Simulation summary

We ran DFT (r2SCAN) on Ca₂PtIn in Fm-3m, cubic and found that its spectral width of the hyperbolic region is 0.00 eV, its CIE 1976 a,b chroma is 19, its L* colour parameter is 76, its redness (a*) is 9, its b* color value (+ yellow, − blue) is 16 and its smallest principal plasma frequency ħω_p is 6.90 eV.
We ran vdW-DF-C09 on wurtzite CdSe and found that its cell volume per atom is 28.5 Å³ per atom. Experimentally, it has a volume of 28.05 Å³/atom (diffraction).
When LuZnCCl in P-3m1 is calculated with r²SCAN+D4, the computed smallest direct gap is 2.56 eV.
When CuCl3 in P-1 is calculated with r²SCAN+rVV10, the crystallographic density Dx is 3.06 g/cm^3, the formation energy ΔEcp relative to the most competing phases is 115 meV/atom and the E_coh is 2.56 eV atom⁻¹.
We ran PET-OMAD-S (machine-learned potential) on Cs₂NaYCl₆ in Fm-3m, cubic and found that its cell volume per atom is 30.3 Å³ per atom. In experiments on Cs2NaYCl6 (Fm-3m), the volume is 30.97 Å³/atom (diffraction).
When AcGaO₃ in Pm-3m, cubic is calculated with r²SCANh, the cell volume per atom is 12.2 Å³ per atom.
When GdMgTl in P-62m, hexagonal is calculated with DFT (r2SCAN), the highest magnetic moment on any atom is 7.25 Bohr magnetons, the magnetic polarization J is 0.35 T, the magnitude of the spin polarization at the Fermi level is 29 % and the energy of the lowest non-ferromagnetic order relative to the ferromagnetic state is -26 meV per magnetic atom.
When alpha-Mg₃Sb₂ is calculated with DFT (PBEsol), the bulk modulus K is 45 GPa. Experiment gives Mg3Sb2 (P-3m1) a bulk modulus of 36.4 GPa (resonant ultrasound spectroscopy).
We ran hybrid DFT (HSE06) on Na₃TaO₄ in P2/c, monoclinic and found that its computed Eg is 6.33 eV.
When LiInGe in F-43m, cubic (on the lattice of LiInSn) is calculated with DFT (r2SCAN), the density of states N(E) averaged over approximately EF ± 0.2 eV is 0.063 states/eV per atom.
We ran DFT (r2SCAN) on BaMgMnBi₂ in Pnma, orthorhombic and found that its magnetic moment per atom is 0.00 Bohr magnetons per atom.
We ran DFT (PBE) on Ba3ClF5 in Amm2 and found that its crystallographic density Dx is 5.00 g/cm^3, its formation energy ΔEcp relative to the most competing phases is 80 meV/atom and its E_coh is 5.05 eV atom⁻¹.
When HgZn4S5 in R3m is calculated with DFT (PBE), the CBM effective mass is 0.14 m_e.
When Bi₂ScGaO₆ in R3, rhombohedral is calculated with DFT (r2SCAN), the cell volume per atom is 12.9 Å³ per atom.
When KCuZr(CN₂)₃ in P6₃, hexagonal is calculated with r²SCANh, the computed smallest direct gap is 2.50 eV, the crystallographic density Dx is 3.07 g/cm^3 and the formation energy ΔEcp relative to the most competing phases is 65 meV/atom.
When BeRh₂O₄ in Fd-3m, cubic is calculated with G0W0@r²SCAN, the smallest vertical quasi-particle gap at the G₀W₀ level with an r²SCAN reference is 2.83 eV and the difference between the direct and fundamental band gaps (G0W0 from r2SCAN) is 0.15 eV.
We ran DFT (r2SCAN) on TiMnGe in P-62m, hexagonal and found that its magnetic moment per atom is 0.86 Bohr magnetons per atom.
We ran r²SCAN+rVV10 on BeCO₃ in R3c, rhombohedral and found that its crystallographic density Dx is 2.36 g/cm^3, its formation energy ΔEcp relative to the most competing phases is 143 meV/atom and its E_coh is 5.98 eV atom⁻¹.
When K₃B₆O₁₀Br in R3m, rhombohedral is calculated with DFT (r2SCAN), the crystallographic density Dx is 2.68 g/cm^3, the formation energy ΔEcp relative to the most competing phases is -16 meV/atom and the E_coh is 6.01 eV atom⁻¹.
We ran DFT (PBE) on AgAl in P6₃/mmc, hexagonal and found that its density of states N(E) averaged over approximately EF ± 0.2 eV is 0.289 states/eV per atom and its ⟨vF⟩ is 9.589 10⁵ m/s.
We ran PBE+D3(BJ) on 2H-SnS₂ in P-3m1, trigonal (-1.5% biaxial strain in the (0001) plane) and found that its cell volume per atom is 22.1 Å³ per atom.
We ran the Hubbard-I limit (on PBEsol, with multiplets scaled to measurement) on ErBi in Fm-3m and found that its valency of the f-element ion within the Hubbard-I approximation is 3 and its energy to transfer an electron from the valence band to the f shell (Hubbard-I) is 2.7 eV.
When PaNi₂ in Fd-3m, cubic is calculated with PET-OMat, quasi-harmonic to first order, on a structure that the potential relaxed and DFT didn't, the MLIP-predicted c-axis CTE at 300 K is 16.6 ×10⁻⁶ K⁻¹.
We ran DFT (PBE) on the (B, Be)-codoped Σ5(310) GB in W and found that its excess energy per unit grain boundary area is -1.26 J m⁻², its embrittlement potency is -0.626 eV per solute, its E_seg of the least bound solute is -2.52 eV and its GB expansion δz is 0.504 Å.
When SrTh₂N₂F₄ in I4/mmm, tetragonal is calculated with PBEsol, harmonic, the lowest Γ-point optical phonon frequency (PBEsol, negative if imaginary) is 75 cm^-1, the ω_max(Γ) (PBEsol, no NAC) is 609 cm^-1, the min ωph(q) over cell-doubling q (PBEsol, < 0 if imaginary) is 32 cm^-1, the PBEsol minimum phonon frequency ω_min (negative if imaginary, otherwise set to 0) is 0 cm^-1, the PBEsol highest phonon frequency ω_max is 673 cm^-1 and the average phonon frequency (PBEsol) is 258 cm^-1.
When Li₈SrPt in R-3, rhombohedral is calculated with DFT (r2SCAN), the enthalpy of formation is -0.11 eV atom⁻¹.
When SiC in P3m1, trigonal (+1% uniaxial strain along [1-100]) is calculated with GFN1-xTB (tight binding), the strain energy Es is 1.191 meV/atom and the tension-positive uniaxial stress is 3.309 GPa.
When cuprite (Cu₂O) (-1% biaxial strain in the (001) plane) is calculated with rigid-ion Morse (force field), the strain energy Es is -0.199 meV/atom and the mean biaxial stress (tension positive) is 0.239 GPa.
When SnSi₅ in I-4m2, tetragonal (+3% biaxial strain in the (001) plane) is calculated with DFT-LDA, the cell volume per atom is 22.6 Å³ per atom.
We ran hybrid DFT (HSE06) on NbTeBr₃ in P-1, triclinic and found that its computed Eg is 1.73 eV.
When K2UTcO6 in Fm-3m is calculated with DFT (r2SCAN), the crystallographic density Dx is 6.17 g/cm^3, the formation energy ΔEcp relative to the most competing phases is -20 meV/atom and the E_coh is 5.57 eV atom⁻¹.
When LiRaF₃ in P6₃/mmc, hexagonal is calculated with r²SCAN0, the enthalpy of formation is -3.79 eV atom⁻¹.